DFT results

SnGeSe4 in C2, -2% uniaxial strain along [100] by LMBJ → calculated band gap Eg 2.29 eV
Au-Ga-Sn compound Au2GaSn2 in #36, +2.4% uniaxial strain along [010] by HSE12s → calculated band gap Eg 0.00 eV
C6H16Cl6N4O4Re in #2 by r²SCAN+rVV10 → calculated band gap Eg 2.02 eV
Cu2FeSiS4 in I-42m by HSE06 hybrid DFT → calculated band gap Eg 2.48 eV
sodium lithium tantalum oxide Na2Li2TaO4 in #12 by optB88-vdW → calculated band gap Eg 0.00 eV
stannic oxide (SnO2) in #137 by r2SCAN meta-GGA → calculated band gap Eg 1.70 eV [experimental value: SnO2 (rutile, P42/mnm): band gap = 3.6 eV (single crystal)]
PuSbO4(OH)2 in #2 by HSE06 hybrid DFT → calculated band gap Eg 2.46 eV
cesium sodium strontium chloride CsNaSrCl4 in #11 by HSE06 hybrid DFT → calculated band gap Eg 6.12 eV
NbIrSi in F-43m, on the lattice of NbIrGe by GW (G₀W₀@HSE06) → calculated band gap Eg 0.95 eV
zirconium oxysulfate (ZrO(SO4)) in #62 by r2SCAN meta-GGA → calculated band gap Eg 4.31 eV
potassium cobalt fluoride K2CoF6 in #225 by HSE06 hybrid DFT → calculated band gap Eg 3.82 eV
potassium palladium sulfide K2PdS2 in #71 by HSE06 hybrid DFT → calculated band gap Eg 2.23 eV
marcasite-type osmium diphosphide in #58 by rVV10 → calculated band gap Eg 0.72 eV [experimental value: band gap = 1.13 eV (powder, 298 K, diffuse reflectance)]
Cd2Sn2P3Sb in #5 by HSE12 → calculated band gap Eg 1.00 eV
copper palladium chloride Cu2PdCl4 in #87 by HSE06 hybrid DFT → calculated band gap Eg 1.92 eV
Cd2GeSiAs4 in I-42m by HSE06 hybrid DFT → calculated band gap Eg 0.00 eV
zinc diazide (Zn(N3)2) in #14 by HSE06 hybrid DFT → calculated band gap Eg 4.91 eV
zirconium bismuth antimonide Zr3Bi2Sb in #63 by r²SCAN+rVV10 → calculated band gap Eg 0.00 eV
Ti8Si2C3N in #8, +1.5% shear strain between [001] and [010] by r²SCAN+rVV10 → calculated band gap Eg 0.00 eV
CaTbCuSe2S in Cmcm by r2SCAN meta-GGA (remark: 4f levels left out) → calculated band gap Eg 1.28 eV
scandium nickel arsenide ScNiAs in #62 by HSE06 hybrid DFT → calculated band gap Eg 0.00 eV
Pd2CuGa in P4/mmm, -0.8% biaxial strain in the (001) plane by HSE06 hybrid DFT → calculated band gap Eg 0.00 eV
Mn4GeSe8 in #216 by HSE06 hybrid DFT → calculated band gap Eg 0.00 eV
Cr-Cu compound CrCu63 in #225, no spin by r2SCAN meta-GGA → calculated band gap Eg 0.00 eV
Ba2SnAsBi in #36 by HSE06 hybrid DFT → calculated band gap Eg 0.29 eV
Hf-Ir compound Hf5Ir in #12 by r2SCAN meta-GGA → calculated band gap Eg 0.00 eV
AcAgOS in P4/nmm by HSE06 hybrid DFT → calculated band gap Eg 2.19 eV
potassium mercury cobalt chloride KHgCo2Cl8 in #2 by r²SCAN+U+rVV10 → calculated band gap Eg 0.08 eV
AlB2N3 in #36 by evGW0@PBEsol → calculated band gap Eg 6.11 eV
platinum tin sulfide PtSnS in #29 by HSE06 hybrid DFT → calculated band gap Eg 1.02 eV
Cr3Al8 in C2/m by HSE06 hybrid DFT → calculated band gap Eg 0.00 eV
AgNaCu2Se2 in P-3m1 by HSE06 hybrid DFT (remark: doubtful) → calculated band gap Eg 0.54 eV